r²SCAN run on Rb2PtF4 in P4/mmm finished: calculated band gap = 2.67 eV
HSE run on Sn₂Pb₂S₂TeSe in Pm, No. 6, -1.2% [100] uniaxial strain finished: calculated band gap = 1.04 eV
HSE run on HfZrCS in R3m, No. 160 finished: calculated band gap = 0.00 eV
HSE06+D3 run on C₂H₈N₂ in P2₁/c, No. 14 finished: calculated band gap = 5.78 eV
GW (G0W0 from r2SCAN) run on Sr3CuPtO6 in C2/c finished: calculated band gap = 3.08 eV
r2SCAN+rVV10 run on Cd₄Zn₂Se₅Te in P3m1, No. 156, P = 0.5 GPa finished: calculated band gap = 0.30 eV
DD-r2SCANH with spin-orbit coupling run on FeAsTe in P21/c finished: calculated band gap = 1.20 eV
HSE run on C₈H₅FeNO₂ in P2₁2₁2₁, No. 19 finished: calculated band gap = 5.07 eV
QSGW run on KGaSnSe4 in I222, on the r2SCAN+rVV10 structure finished: calculated band gap = 3.82 eV [measured: KGaSnSe4 (γ, cubic, Pa-3): band gap = 2.1 eV]
r2SCAN+U run on SrCa₂CrF₈ in Pmmm, No. 47 finished: calculated band gap = 1.93 eV
PBEsol+D3(BJ) run on Zn₂SnGeP₄ in I4̄, No. 82, +3.6% [100]/[001] shear strain finished: calculated band gap = 0.83 eV
r2SCAN+U run on NpF₃ (neptunium trifluoride) in P6₃/mmc, No. 194 finished: calculated band gap = 2.90 eV
HSE run on MoP₂ (molybdenum diphosphide) in C2/m, No. 12 finished: calculated band gap = 0.00 eV [measured: MoP2 (orthorhombic Cmc21): band gap = 0 eV (metallic, no gap)]
HSE run on RbCoNbSe₃ in P2₁/m, No. 11 finished: calculated band gap = 1.05 eV
HSEsol run on chalcopyrite silver gallium selenide in I4̄2d, No. 122 finished: calculated band gap = 1.35 eV [measured: band gap = 1.8 eV]
DFT-LDA run on Co₄Au in I4/m, No. 87, FM state finished: calculated band gap = 0.00 eV